Within DFT-r2SCAN, monoclinic Ag2PbO2 [C2/c] is found to have an energy separation ΔE to the next valence band of 0.13 eV. Within DFT-HSE06, a Si vacancy in monoclinic Li4Ca2MgSi2N6 [C2/m] is found to have a double donor level (+/2+) above Ev of 1.88 eV, a double donor level (+/2+) below Ec of 2.71 eV, a transition level (4-/3-) above Ev of 2.62 eV and a transition level (4-/3-) below Ec of 1.97 eV. hexagonal Ti5AgGa3 [P63/mcm] was studied in DFT-r2SCAN, where its atomic volume equals 16.1 A^3/atom. Within r2SCAN+rVV10, La5Bi2Sb2 [Cmce] is found to have an electric field gradient (EFG) Vzz at bismuth nuclei of 15.8 ×10²¹ V/m², a η of the EFG at Bi of 0.91, a magnitude of the Bi quadrupole coupling constant of 161 MHz, a highest pure quadrupole resonance frequency of bismuth of 24.9 MHz, an electric field gradient (EFG) Vzz at antimony nuclei of 5.23 ×10²¹ V/m² and a η of the EFG at Sb of 0.83. Within DFT-r2SCAN, tetragonal LaScO2S [P4mm] is found to have a magnitude of the Sc quadrupole coupling constant of 25.9 MHz, a highest pure quadrupole resonance frequency of scandium of 5.55 MHz, an electric field gradient (EFG) Vzz at oxygen nuclei of -1.33 ×10²¹ V/m², a η of the EFG at O of 0.11, a magnitude of the O quadrupole coupling constant of 0.821 MHz and a highest pure quadrupole resonance frequency of oxygen of 0.246 MHz. Within PET-OMat-S+D3(BJ) (machine-learned potential), triclinic C6H7FO3 [P1] (at 1 GPa) is found to have an atomic volume of 7.8 A^3/atom. Measurements on C6H7FO3 (P1) at ambient pressure find a volume of 8.39 Å³/atom (150 K, diffraction). Negative charge carriers (e⁻) in rhombohedral Bi2Ge3Te6 [R-3m] was studied in r2SCAN+SOC (remark: The undoped crystal's own electrons and holes change the coefficient by 10 μV/K or more up to 10¹⁹ per cm³ at 300 K, up to 10¹⁹ at 600 K and up to 10²⁰ at 900 K, and the second set's often at heavier doping and lower temperature too. Those values, of which some even have their sign reversed, hang on the gap, and on giving electrons and holes the same relaxation time. r2SCAN usually makes a gap too narrow. HSE06 gives these bands a gap of 0.19 eV), where its Seebeck coefficient (1e+18 cm⁻³ doping, 600 K) equals 124 uV/K, its Seebeck coefficient (1e+20 cm⁻³ doping, 600 K) equals -90 uV/K and its Seebeck coefficient (1e+21 cm⁻³ doping, 600 K) equals -107 uV/K. rhombohedral Sb2Se2S [R-3m] was studied in r2SCAN+D4, where its energy per unit area required to peel a layer from the bulk equals 16.3 meV Å⁻².